{"compound": "Ir₄Ga₃Ge", "space_group": "P4/mmm", "method": "DFT (PBEsol)", "cell volume per atom [Å3/atom]": 13.9}
{"compound": "DyPS₄", "space_group": "I4₁/acd", "system": "As dopant on a S site, site 32g at 0.09 0.11 0.0, in the growth that favours it most", "method": "r2SCAN with HSE06 band edges", "remark": "further charges may be stable", "midgap formation energy [eV]": 1.82}
{"compound": "cubic cesium tin bromide", "space_group": "Pm-3m", "method": "DFT (r2SCAN)", "rigidity modulus [GPa]": 10, "Young's modulus of elasticity [GPa]": 26}
{"compound": "MgGa2TeO6", "space_group": "C2/c", "system": "electrons", "method": "r2SCAN + spin-orbit coupling", "thermoelectric power at 600 K and a carrier density of 1e+18 cm⁻³ [μV/K]": -624, "thermoelectric power at 600 K and a carrier density of 1e+19 cm⁻³ [μV/K]": -426, "thermoelectric power at 600 K and a carrier density of 1e+20 cm⁻³ [μV/K]": -232, "thermoelectric power at 600 K and a carrier density of 1e+21 cm⁻³ [μV/K]": -73}
{"compound": "LaRh", "space_group": "Pnma", "method": "DFT (r2SCAN)", "worst-axis resistivity scaling figure of merit ρ0 × λ [×10⁻¹⁶ Ω m²]": 45.0}
{"compound": "WInO₄", "space_group": "Cmmm", "system": "+3% biaxial strain in the (001) plane, other dimensions held", "method": "PET-MAD-S 1.6 (machine-learned potential)", "minimum optical phonon frequency ω_min at the Γ point (imaginary modes negative) [cm-1]": 118.8}
{"compound": "Rb₅IO₆", "space_group": "C2/m", "method": "r2SCAN shifted to the HSE06 gap", "refractive index along the a axis at 589 nm": 1.71, "RI at 589 nm (along b)": 1.72, "n(589 nm, E ⊥ ab)": 1.73}
{"compound": "Ce₃Mn₂P₂N₃", "space_group": "I4/mmm", "method": "DFT (r2SCAN)", "saturation magnetisation μ_0M_s [T]": 0.088, "DOS spin polarization at EF [%]": -79}
{"compound": "carbon dioxide-I", "system": "at 2 GPa", "experiment": "CO2 (Pa-3) at ambient pressure: volume = 14.82 Å³/atom (150 K, diffraction)", "method": "SevenNet-l3i5+D3(BJ) (machine-learned potential)", "cell volume per atom [Å3/atom]": 12.8}
{"compound": "melt-quenched amorphous B-doped SiO₂ (8 cation % B)", "method": "r2SCAN with HSE06's shift", "remark": "a learned potential made the glass", "calculated E_Tauc [eV]": 8.247, "n(633 nm)": 1.450}
{"compound": "Tl₃AgTe₂", "space_group": "P2₁/c", "experiment": "formation enthalpy = -149.1 kJ/mol (298 K, EMF)", "method": "r2SCAN+rVV10", "E_f [eV/atom]": -0.29}
{"compound": "K₂Cd₂TeO₆", "space_group": "C2/m", "method": "DFT (r2SCAN)", "nearest-neighbour bond length d(Te–O) [Å]": 1.95, "nearest-neighbour bond length d(Cd–O) [Å]": 2.31, "nearest-neighbour bond length d(K–O) [Å]": 2.70}
{"compound": "BaNbS₃", "space_group": "Pm-3m", "system": "+1% biaxial strain in the (001) plane", "method": "DFT (r2SCAN)", "density of states within about 0.2 eV of the Fermi energy [states/eV per atom]": 0.285, "strain energy [meV per atom]": 2.235, "average in-plane stress (tensile positive) [GPa]": 1.601}
{"compound": "Ti₂Zn₃Ga", "space_group": "Pmm2", "method": "DFT (r2SCAN)", "density of states at the Fermi energy [per eV per atom]": 0.54}
{"compound": "Hf₂Ta₅Co₆", "space_group": "R-3m", "method": "DFT (r2SCAN)", "DOS(EF) (with SOC) [per eV per atom]": 0.89, "binding energy per atom relative to free atoms (SOC included) [eV/atom]": 6.12}
{"compound": "Y₂Ni₂Ag", "space_group": "P4/mbm", "method": "DFT (r2SCAN)", "Im ε_inter at ħω = 3 eV": 9.8, "Im ε_inter at ħω = 5 eV": 4.6}
{"compound": "Co5RhSe12", "space_group": "C2/m", "method": "r2SCAN+rVV10", "nearest-neighbour bond length d(Co–Se) [Å]": 2.35, "nearest-neighbour bond length d(Rh–Se) [Å]": 2.46}
{"compound": "K2Zn(CN)4", "space_group": "Fd-3m", "method": "optB86b-vdW", "C33 [GPa]": 26.2, "C44 [GPa]": 2.9, "C66 [GPa]": 2.9}
{"compound": "CaYCu₂", "space_group": "Amm2", "method": "DFT (r2SCAN)", "Ca-3d N(EF) per eV per Ca atom": 0.42, "Y-4d N(EF) per eV per Y atom": 1.10, "Cu-3d N(EF) per eV per Cu atom": 0.063}
{"compound": "Mn2CoRh", "space_group": "Imm2", "method": "DFT (r2SCAN)", "principal EFG component Vzz at the Co site [×10²¹ V/m²]": -1.33, "(Vxx − Vyy)/Vzz at the Co site": 0.93, "absolute value of the nuclear quadrupole coupling constant of cobalt [MHz]": 13.5, "highest ν_NQR(Co) [MHz]": 2.63, "principal EFG component Vzz at the Rh site [×10²¹ V/m²]": 3.20, "(Vxx − Vyy)/Vzz at the Rh site": 0.85}
{"compound": "Pb₄Te₂BrCl₃", "space_group": "Cm", "method": "r2SCAN+rVV10", "E_f [eV/atom]": -0.98}
{"compound": "chromium gallium carbide", "space_group": "R-3m", "experiment": "Cr2GaC (MAX phase, P63/mmc): bulk modulus = 188 GPa; Cr2GaC (P63/mmc): density = 6.81 g/cm³ (theoretical density from lattice parameters)", "method": "DFT (r2SCAN)", "rigidity modulus [GPa]": 86.3, "Young's modulus of elasticity [GPa]": 216, "Poisson's ratio σ": 0.25, "mass density [g/cm3]": 6.48, "bulk modulus (K) [GPa]": 143, "universal anisotropy index (5G_V/GR + KV/KR − 6)": 0.16}
{"compound": "Sr₅Si₂N₆", "space_group": "C2/c", "system": "electron carriers", "method": "HSE06 + spin-orbit coupling", "thermoelectric power at room temperature and a carrier density of 1e+18 cm⁻³ [μV/K]": -382, "thermoelectric power at room temperature and a carrier density of 1e+19 cm⁻³ [μV/K]": -194, "thermoelectric power at room temperature and a carrier density of 1e+20 cm⁻³ [μV/K]": -57}
{"compound": "AlAs0.0625P0.9375/ZnS0.5Te0.5 on GaAs0.8125P0.1875(110)", "method": "HSE06 + spin-orbit coupling", "VBO (AlAs₀.₀₆₂₅P₀.₉₃₇₅ relative to ZnS₀.₅Te₀.₅) [eV]": -0.357, "calculated bandgap of AlAs₀.₀₆₂₅P₀.₉₃₇₅ [eV]": 2.06, "calculated bandgap of ZnS₀.₅Te₀.₅ [eV]": 2.21}